Formula, Symmetry, System, Functional, Result, measured
C1 Cr1 Rh6 Zr1, F-43m, -, PBE, formation energy -0.3 eV/atom, -
rock-salt RbCl, Fm-3m, -, PBEsol, Poisson's ratio (Hill average) 0.284; longitudinal speed of sound in a polycrystal 3.115 km/s; transverse speed of sound in a polycrystal 1.712 km/s; elastic Debye temperature 173.6 K, "Poisson's ratio = 0.295 (rock salt, 298 K, Hill average of single-crystal elastic constants, ultrasonic pulse), longitudinal speed of sound = 3.074 km/s (rock salt, 298 K, Hill average of single-crystal elastic constants, ultrasonic pulse), transverse speed of sound = 1.65 km/s (298 K), Debye temperature = 168 K (298 K, from elastic constants, sound velocities)"
Li2 Ni1 P2, I-4m2, -, r²SCAN, highest zone-centre line's slope with pressure 7.72 cm⁻¹ per GPa; highest zone-centre line's Grüneisen parameter 1.16; highest Raman-active line's slope with pressure 7.72 cm⁻¹ per GPa; least Grüneisen parameter of a zone-centre line above 50 cm⁻¹ 1.14; bulk modulus under hydrostatic pressure 81 GPa, -
Be2 F5 Rb1, P321, -, r2SCAN0, computed least direct gap 10.66 eV; density 2.89 g/cm³; energy above competing phases -7 meV/atom, -
Th2AsI2, R-3m, -, PBE, depth of a free layer's highest filled level below the vacuum's 3.55 eV; step in the vacuum level across a free layer 0.00 eV; computed excess of a free layer's band gap over the crystal's 0.00 eV; net moment of a free layer 0 μB per nm²; exfoliation energy 0.50 meV/Å², -
ordered Ga0.25Al0.75N, P-4m2, -, PBE0@PBE, computed band gap 5.2 eV, "Ga0.25Al0.75N (alloy, wurtzite, P63mc): band gap = 5.25 eV (film, 300 K, deep-UV photoluminescence)"
"SnS, doped with 10^19 cm⁻³ Na, grown at 350 °C with anion share 1", -, -, VASP (PBEsol with hybrid band edges), log10 of the holes per cm³ 19.02; acceptor level 0.00140 eV; supersaturation -0.236 eV, -
Ir6 Mn6 Ta1, Cmmm, -, r²SCAN, density 14.93 g/cm³; cohesive energy 5.88 eV/atom; states at Fermi level 0.476 per eV per atom, -
B1 N1, P-6m2, "ultrathin sheet, 2-layer slab", rVV10, cleavage energy 0.5 J/m2, -
Fe4 O11 Sr4, C2/m, -, r2SCAN+U, density 5.32 g/cm³, -
Zn2STe, P-4m2, -, LDA, computed smallest direct gap 0.789 eV, -
TaSeI, P63mc, -, r2SCAN+rVV10, volume 24 Å³/atom, -
rock-salt SrO, Fm-3m, -, PBEsol, lattice constant a 5.134 Å; density 5.086 g/cm³; mean distance to the nearest neighbour 2.567 Å; mean distance from Sr to its 6 nearest neighbours 2.567 Å, "a = 5.134 Å (rock-salt), density = 4.99 g/cm³ (rock salt, 300 K, X-ray density)"
Hg3 S2, C2, -, HSE06+D3, computed least direct gap 1.69 eV; computed band gap with spin-orbit coupling 1.40 eV; density 9.21 g/cm³; energy above competing phases 29 meV/atom, -
As1 P2 Y4, C2/c, -, r²SCAN, density 4.51 g/cm³; energy above competing phases 19 meV/atom; cohesive energy 5.30 eV/atom; states at Fermi level 0.37 per eV per atom, -
Al2 Ga1 Sb3, I-4m2, -, r²SCAN, transverse speed of sound in a polycrystal 2.682 km/s; elastic Debye temperature 287.4 K, -